r2SCAN+U run on SrNi2V2O8·2H2O [C2/m, #12] finished: density of states effective mass for electrons = 19 m_0, electron effective density of states (Nc) at 300 K = 2e+21 cm⁻³, CB1–CB2 separation within the CBM spin channel = 0.00 eV, hole effective mass = 3.2 m_0, DOS effective mass m*_DOS (holes) = 3.1 m_0, effective valence band density of states (300 K) = 1.4e+20 cm⁻³
r2SCAN+rVV10 run on Ag2(NH3)4SO4 [P-421c, #114] finished: minimum nitrogen–hydrogen bond distance d_min = 1.02 Å, minimum oxygen–sulfur bond distance d_min = 1.48 Å, minimum silver–nitrogen bond distance d_min = 2.11 Å
hybrid DFT (HSE06) run on AgCuInCl6 [C2, #5] finished: calculated bandgap = 1.73 eV
r2SCAN+rVV10 run on C10H6Cl4CuI2N2 [C2/m, #12] finished: Bader partial charge averaged over Cu sites = 1.06 e, Bader partial charge averaged over C sites = 0.20 e, Bader partial charge averaged over N sites = -1.29 e, Bader partial charge averaged over H sites = 0.12 e, Bader partial charge averaged over I sites = 0.19 e, Bader partial charge averaged over Cl sites = -0.40 e
DFT (r2SCAN) run on RbCrUO6(OH)·H2O [P21/c, #14] finished: average volume per atom = 14.5 A^3/atom [measured: volume = 14.31 Å³/atom (296 K, diffraction)]
DFT-PBEsol run on CuAl5 [P-1], on the lattice of AgAl5 finished: average DOS within approximately ±0.2 eV of the Fermi level = 0.367 states/eV per atom, polarization-averaged intraband plasma energy = 9.058 eV, orientationally averaged ρλ figure of merit = 7.372 10⁻¹⁶ Ω m²
r2SCAN+rVV10 run on Sr2CaTe3 [P-3m1] finished: hole effective mass in the ab plane = 0.65 m_0, hole effective mass along the c axis = 0.62 m_0
r2SCAN+rVV10 with HSE06 band edges run on polar orthorhombic hafnia-type HfO2(110) with an In(101) overlayer finished: electron injection barrier = 2.33 eV
DFT (r2SCAN) run on La3NiAg2 [P4/mmm, #123] finished: average volume per atom = 25.7 A^3/atom
DFT (r2SCAN) run on Ca3Co2Sn7 [Cmmm] finished: minimum cobalt–tin bond distance d_min = 2.46 Å, minimum calcium–tin bond distance d_min = 3.25 Å
DFT (r2SCAN) run on Na5Cr3O6 [R-3m, #166] finished: formation enthalpy = -1.90 eV/atom
DFT (r2SCAN) run on Cu2AuZnAl [P21/m, #11] finished: interband part of Im ε(ω) at a photon energy of 0.5 eV = 92, interband part of Im ε(ω) at a photon energy of 0.75 eV = 60, interband part of Im ε(ω) at a photon energy of 1 eV = 35, interband part of Im ε(ω) at a photon energy of 1.25 eV = 22, interband part of Im ε(ω) at a photon energy of 1.5 eV = 15, interband part of Im ε(ω) at a photon energy of 2 eV = 9.1
r2SCAN+rVV10 run on YScSe3 [Imm2, #44] finished: E_above_hull = 41 meV per atom, atomization energy per atom = 5.38 eV/atom, calculated density = 4.64 g/cm³
DFT (r2SCAN) run on Ru2WGa [Fm-3m, #225] finished: density of states at the Fermi energy including spin-orbit interaction = 0.94 per eV per atom
DFT (r2SCAN) run on BaCuIn6 [P4/mmm] finished: Ba 5p orbital occupancy per atom = 5.9, band center ε_5p − EF of occupied Ba states = -14.17 eV, Cu 3d orbital occupancy per atom = 9.7, band center ε_3d − EF of occupied Cu states = -3.18 eV, In 5s orbital occupancy per atom = 1.1, band center ε_5s − EF of occupied In states = -5.82 eV
HSE06 + SOC run on h-MgO [P63/mmc, #194], holes finished: thermoelectric power (TEP) at 900 K with doping of 1e+18 per cubic centimetre = 710 uV/K, thermoelectric power (TEP) at 900 K with doping of 1e+19 per cubic centimetre = 512 uV/K, thermoelectric power (TEP) at 900 K with doping of 1e+20 per cubic centimetre = 322 uV/K, thermoelectric power (TEP) at 900 K with doping of 1e+21 per cubic centimetre = 184 uV/K
r2SCAN+U run on CrTaMoO6 [C2/c, #15] finished: effective valence band density of states (300 K) = 1.3e+20 cm⁻³, energy separation to the next valence band of the same spin = 0.04 eV, energy offset to the valence-band maximum of the other spin channel = 1.65 eV
DFT (r2SCAN) run on Y2MnIr4Si3 [P-4m2, #115] finished: calculated bandgap = 0.00 eV
DFT (r2SCAN) run on Y2(CN2)3 [C2/m, #12] finished: K/G = 2.35, longitudinal wave velocity = 6.96 km s⁻¹, speed of sound (transverse waves) = 3.62 km s⁻¹, Debye sound velocity vD = 4.05 km s⁻¹, Debye temperature θD = 517 K, glass limit of κ_lat = 1.4 W m-1 K-1
r2SCAN+rVV10 run on Cmcm YSi(010) on Pbcn AlTaO4(010), fit 2 (remark: this method failed a lab check: work of separation) finished: interfacial work of separation = 1.73 J/m²
DFT (r2SCAN) run on Mg2Co3Ga [R-3m, #166] finished: Js = 0.59 T, spin polarization of the density of states at the Fermi level = -27 %
DFT (r2SCAN) run on YCuP [P-6m2, #187] finished: visible transmittance T_vis at a film thickness of 10 nm = 23 %, spectral width of the indefinite-permittivity range = 0.00 eV, average imaginary part of the interband relative permittivity (800–2500 nm) = 0.84
DFT (r2SCAN) run on CaZn11Al [C2/m, #12] finished: stiffness matrix element C11 = 130 GPa, stiffness matrix element C12 = 49.9 GPa, stiffness matrix element C13 = 52.3 GPa, stiffness matrix element C22 = 147 GPa, stiffness matrix element C23 = 55.6 GPa, stiffness matrix element C33 = 147 GPa
r2SCAN+rVV10 shifted to the HSE06 gap run on C14H11F2N3S [P-1, #2] finished: long-wavelength refractive index = 1.79, optical dielectric constant = 3.22, refractive index at 589 nm = 1.84, birefringence in the long-wavelength limit = 0.278, Δn(589 nm) = 0.318, Abbe number = 21
r2SCAN+U run on SrGa2UBr8 [P2/m, #10] finished: electron effective mass perpendicular to the bc plane = 12 m_0
DFT (LDA) run on Ru6Co6CuNi3 [Fmm2, #42] finished: average DOS within approximately ±0.4 eV of the Fermi level = 1.406 states/eV per atom, spin polarization near the Fermi level = -14.44 %, largest local magnetic moment (spin contribution) = 1.363 Bohr magnetons
DFT (r2SCAN) run on InAlPSb [Pmm2, #25] finished: lowest zone-center optical phonon frequency (negative if imaginary) = 35.93 cm-1
HSE06 + SOC run on PtSiS [Pca21, #29] finished: intrinsic a-axis conductivity per unit relaxation time (σa/τ) at T = 900 K = 0.00016 ×10¹⁸ per Ω m s, relaxation-time-normalized electrical conductivity of the undoped crystal parallel to the b axis at 900 K = 0.00014 ×10¹⁸ per Ω m s, undoped electrical conductivity over relaxation time along the c axis at 900 K = 0.00016 ×10¹⁸ per Ω m s
r2SCAN with HSE06 band edges run on B2CS [I-42d], F on S's site finished: unpaired electron count at charge +1 = 0.00, unpaired electron count at charge 0 = 1
DFT (r2SCAN) run on Np(PO4)Cl [C2/m, #12] finished: minimum phosphorus–oxygen bond distance d_min = 1.51 Å, minimum neptunium–oxygen bond distance d_min = 2.20 Å, minimum neptunium–chlorine bond distance d_min = 2.69 Å
hybrid DFT (HSE06) run on PbZn3S2Se2 [Pmm2, #25] finished: calculated density = 5.226 g/cm³, ⟨dNN⟩ = 2.469 Å, a = 4.022 Å, unit cell dimension b = 4.077 Å, unit-cell edge length c = 12.12 Å, average distance from the Pb site to its 4 nearest neighbors = 2.876 Å
DFT (r2SCAN) run on marcasite-type RuN2(001) surface, film thickness 4.0 Å finished: workfunction = 3.67 eV